[r2SCAN] Pb(SeO3)2 [P21/c]: electron eff. mass (16° off the (100) normal) = 0.50 m0, electron effective mass along the b axis = 0.66 m0, electron effective mass at 16° from the c axis = 1.9 m0
[r²SCAN+rVV10] β-BiI [C2/m]: electron effective mass along the b axis = 0.11 m0, electron mass 2° off the a-axis = 0.23 m0, electron effective mass at 2° from the normal to the ab plane = 2.3 m0; vs expt.: electron mass 0.15 m_e (2.6e+18 carriers per cm³, in the basal plane, Shubnikov-de Haas cyclotron mass)
[r²SCAN+U+rVV10] RbCdVCl6 [C2]: electron m* (∥ a) = 7.3 m0
[r2SCAN] ScFe2Ge2 [Pbcm]: electron m* (∥ a) = 1.7 m0, electron effective mass along [001] = 1.8 m0, electron effective mass along the b axis = 3.0 m0
[r²SCAN+rVV10] BaCaTe2 [P6_3/mmc]: in-plane electron effective mass m*ab = 0.57 m0, electron effective mass along [001] = 0.38 m0
[r²SCAN+rVV10] Na3YSc2Te6 [C2/m]: electron effective mass along the b axis = 0.52 m0, electron mass 3° off the a-axis = 0.54 m0, electron effective mass at 3° from the normal to the ab plane = 0.93 m0
[r²SCAN+rVV10] C15H15FN4O2S2 [P-1]: effective mass of electrons in the [1−10] direction = 2.6 m0
[r²SCAN+rVV10] Ca5MgBr12 [C2/m]: electron m* (∥ a) = 0.80 m0, electron effective mass along the b axis = 0.80 m0, effective electron mass along c* = 13 m0
[r²SCAN+rVV10] AgP3Se6 [C2]: electron effective mass at 19° from [101] = 0.55 m0, electron effective mass along the b axis = 0.57 m0, electron effective mass at 13° from [10−1] = 1.1 m0
[r2SCAN] Na2YPuS4 [P2/m]: electron effective mass along the b axis = 4.1 m0
[r²SCAN+rVV10] La3MnGaSe7 [P6_3]: in-plane electron effective mass m*ab = 10 m0, electron effective mass along [001] = 1.9 m0
[r²SCAN+rVV10] CsAcSnS4 [P2_1/m]: electron effective mass along the b axis = 0.46 m0, electron mass 12° off the a-axis = 0.89 m0, electron effective mass at 12° from the normal to the ab plane = 3.3 m0
[r²SCAN+U+rVV10] HgVBr2 [P2/c]: electron effective mass along [001] = 0.25 m0, electron effective mass along the b axis = 0.31 m0, electron m* (∥ a) = 1.5 m0
[r²SCAN+rVV10] DyPSeS3 [P-1]: electron effective mass at 20° from [110] = 0.59 m0, electron effective mass at 26° from [1−1−1] = 0.87 m0, electron effective mass at 21° from the c axis = 3.8 m0
[r2SCAN] NaCa2AcO4 [I4/mmm]: in-plane electron effective mass m*ab = 0.77 m0, electron effective mass along [001] = 0.52 m0
[r²SCAN+rVV10] BaGa2PaBr8 [P2/m]: electron effective mass along the b axis = 4.8 m0, electron effective mass at 2° from [10−1] = 8.9 m0
[r²SCAN+rVV10] Rb2CuTaS4 [Fddd]: electron m* (∥ a) = 1.2 m0, electron effective mass along the b axis = 3.8 m0, electron effective mass along [001] = 17 m0
[r²SCAN+rVV10] SnNbI6 [C2/m]: electron effective mass along the b axis = 1.9 m0, electron effective mass at 2° from [10−1] = 3.3 m0, electron effective mass at 6° from [101] = 5.5 m0
[r2SCAN] NaNbN2 [R-3m]: in-plane electron effective mass m*ab = 0.58 m0, electron effective mass along [001] = 1.1 m0
[r2SCAN] TlBa3IrO6 [R-3c]: in-plane electron effective mass m*ab = 0.83 m0, electron effective mass along [001] = 0.99 m0
[r2SCAN] KLi2AsS4 [I-42m]: in-plane electron effective mass m*ab = 0.70 m0, electron effective mass along [001] = 0.55 m0
[r²SCAN+rVV10] Rb4Cd3Cl10 [I4/mmm]: in-plane electron effective mass m*ab = 0.32 m0, electron effective mass along [001] = 2.9 m0
[r²SCAN+U+rVV10] Tl2MnIn2Cl6 [C2/m]: effective mass of electrons in the [10−1] direction = 0.39 m0, electron effective mass along the b axis = 0.66 m0, electron effective mass at 8° from [101] = 1.1 m0
[r2SCAN] Sr3CaRe2N6 [P-3m1]: in-plane electron effective mass m*ab = 1.5 m0, electron effective mass along [001] = 1.6 m0
[r²SCAN+rVV10] Tl2YUSe4 [P2/m]: electron effective mass along the b axis = 0.37 m0, electron m* (∥ a) = 0.54 m0
[r²SCAN+U] RaCoPoO6 [C2]: electron eff. mass (10° off the (100) normal) = 5.4 m0, electron effective mass along the b axis = 20 m0, electron effective mass at 10° from the c axis = 22 m0
[r2SCAN] Ag8Se2S [Cm]: electron effective mass at 9° from the c axis = 0.34 m0, electron effective mass along the b axis = 0.53 m0, electron eff. mass (9° off the (100) normal) = 0.83 m0
[r²SCAN+U+rVV10] Rb2Mn2InCl7 [I4/mmm]: in-plane electron effective mass m*ab = 1.0 m0, electron effective mass along [001] = 1.9 m0
[r2SCAN] dietzeite (Ca2CrO4(IO3)2·H2O): electron effective mass along the b axis = 24 m0
[r2SCAN] BaZn2V2O8 [P-3]: in-plane electron effective mass m*ab = 6.0 m0, electron effective mass along [001] = 15 m0
[r²SCAN+U] ZnCr2(PO4)2 [C2/c]: electron effective mass along the b axis = 2.3 m0, electron effective mass along [001] = 2.4 m0, conduction-band effective mass along the bc-plane normal = 40 m0
[r2SCAN] LiNH2SO3 [Pca2_1]: electron effective mass along the b axis = 0.58 m0, electron effective mass along [001] = 0.59 m0, electron m* (∥ a) = 0.60 m0